Computed values

When CHI3 (P63) (at 8 GPa) is calculated with HSE06+D3, the volume is 21 Å³ per atom.
When Ta2Nb3Au (Cmmm) is calculated with OFR2, the volume is 17 Å³ per atom.
As measured, Ba3Cr2O8 (R-3m) has a volume of 15.68 Å³/atom (296 K, diffraction). We ran r2SCAN+D3 on Ba3Cr2O8 (R-3m) and found that its volume is 16 Å³ per atom.
When SrGeF6 (Fm-3m) (+1.2% biaxial strain in the (111) plane) is calculated with r²SCAN, the volume is 19 Å³ per atom.
We ran r2SCAN+rVV10 on Na3LaO3 (Pm-3m) and found that its volume is 16 Å³ per atom.
Experiment gives Cs2ZrF6 (P-3m1) a volume of 19.81 Å³/atom (diffraction). We ran HSE on Cs2ZrF6 (P-3m1) and found that its volume is 21 Å³ per atom.
We ran r2SCAN+rVV10 on Sb(BF4)F4 (P21/c) and found that its volume is 12 Å³ per atom.
In experiments on BN (F-43m), the volume is 5.91 Å³/atom (diffraction). We ran r2SCAN+rVV10 on BN (Fmm2) and found that its volume is 9 Å³ per atom.
We ran PET-OMat-S (machine-learned potential) on PdCu3Au (Cm) and found that its volume is 14 Å³ per atom.
We ran GGA-PBEsol on Ca2BiPO6 (Cmc21) and found that its volume is 14 Å³ per atom.
When CaNiCu11 (C2/m) is calculated with r²SCAN, the volume is 13 Å³ per atom.
When Li2PuBr6 (P-31m) is calculated with r2SCAN+rVV10, the volume is 28 Å³ per atom.
When SnSe2 (P-3m1) is measured, the volume is 25.64 Å³/atom (diffraction). We ran HSE06+D3 on 1T-SnSe2 (P-3m1) and found that its volume is 25 Å³ per atom.
As measured, Rb2CO3 (P21/c) has a volume of 17.97 Å³/atom (diffraction). When Rb2CO3 (P21/c) is calculated with HSE06+D3, the volume is 17 Å³ per atom.
When HfTiCN (R3m) is calculated with r2SCAN+rVV10, the volume is 11 Å³ per atom.
We ran TM on SrPd2O6 (P-31m) and found that its volume is 14 Å³ per atom.